C₁₆H₁₄O₂ (P2₁, monoclinic) was studied in r2SCAN+rVV10, where its compression modulus equals 12 GPa.

BaZnMnTe₃ (Cmcm, orthorhombic) was studied in r2SCAN+rVV10, where its compression modulus equals 37 GPa.

Fe₂Co₃Al (Cmmm, orthorhombic) was studied in r2SCAN, where its compression modulus equals 205 GPa.

Sc₂RuNi (P4/mmm, tetragonal) was studied in SevenNet-0 (machine-learned potential), where its compression modulus equals 122 GPa.

Within r2SCAN+U, CrTaO₄ (C2/m, monoclinic) is found to have a compression modulus of 189 GPa. Measurements on CrTaO4 (alloy, P42/mnm) find a bulk modulus of 181 GPa.

zircon-type BNbO₄ was studied in r2SCAN, where its compression modulus equals 280 GPa.

Within r2SCAN, TiV₂Ga (Ama2, orthorhombic) is found to have a compression modulus of 125 GPa.

NbPd₂ (I4/mmm, tetragonal) was studied in r2SCAN, where its compression modulus equals 209 GPa.